Simulation summary

AcNi2As2 (I4/mmm), (109) surface, no spin by r²SCAN => E_vac − EF 3.67 eV
ZnGa2GeN4 (I-42m) by GW (G₀W₀@HSE06) => calculated direct band gap 3.406 eV [observed: ZnGa2GeN4 (alloy, P63mc): band gap 3.02 eV]
AgAlSeS (Cc, No. 9), sulfur monovacancy by r2SCAN with HSE06 band edges => free-to-bound emission linewidth at 300 K (hole capture in charge state -1) 0.34 eV
La3CoAl3Sn2 (P-62m, No. 189) by r²SCAN => principal EFG component Vzz at the Sn site -19.3 ×10²¹ V/m², η of the EFG at Sn 0.05
La4Zn4Al3In (Pm, No. 6), -2.25% uniaxial strain along [100] by r²SCAN => maximum distance from In to its first-shell neighbors 3.471 Å, average lateral strain 0.650 %
Mg2Zn3O8H8Br6 (P-1, No. 2) by HSE => calculated band-gap energy 2.33 eV
TaRuPtNi (Pmmm) by GGA-PBEsol => average DOS within approximately ±0.2 eV of the Fermi level 0.772 states/eV per atom, average Fermi velocity 2.837 10⁵ m/s, arithmetic mean of the Voigt and Reuss shear moduli 142.4 GPa, VRH-averaged elastic modulus E 366.1 GPa, isotropically averaged Drude plasma energy 4.316 eV, ⟨ρλ⟩ (orientational average) 10.74 10⁻¹⁶ Ω m²
Al3BN4 (P-43m, No. 215), at 4.5 GPa by r2SCAN+D4 => volume 9.0 Å^3/atom
Ba3Fe2TiO8 (Ama2, No. 40) by r2SCAN+U => bulk elastic modulus 109 GPa
Mo2N (P42/mnm, No. 136), on the lattice of V2N by GGA-PBEsol => average DOS within approximately ±0.2 eV of the Fermi level 0.580 states/eV per atom
NaTlCu2F8 (I422, No. 97) by r²SCAN => electron density-of-states effective mass 6.4 m_e, conduction-band effective DOS at 300 K 4e+20 cm^-3, energy offset of the next same-spin conduction band 0.00 eV, effective mass of holes 32 m_e, mdh* 16 m_e, valence-band effective DOS at 300 K 1.6e+21 cm^-3
MoCd6 (Fm-3m) by SCAN+rVV10 => net magnetic moment μ 0.03 μB per atom
Zr2ON2 (I4/mmm, No. 139), at 600 K by r²SCAN => cutoff frequency for 50% of the phonon heat transport 66 cm⁻¹, cutoff frequency for 90% of the phonon heat transport 404 cm⁻¹
SbOI3 (C2/m, No. 12) by r2SCAN+D3(BJ) => volume 31.5 Å^3/atom
LiPaVO5 (C2/c, No. 15) by HSE => calculated band-gap energy 2.25 eV
AgBiBr4 (P2/m, No. 10) by r2SCAN shifted to the HSE06 gap with spin–orbit coupling => calculated excess of the optical onset over the energy gap 0.07 eV, direct absorption edge (α = 10 μm⁻¹) 3.02 eV, absorption coefficient at 589 nm from direct transitions 1.7 per μm, ideal solar cell efficiency for a 0.5 μm thick absorber with direct absorption only 21.8 %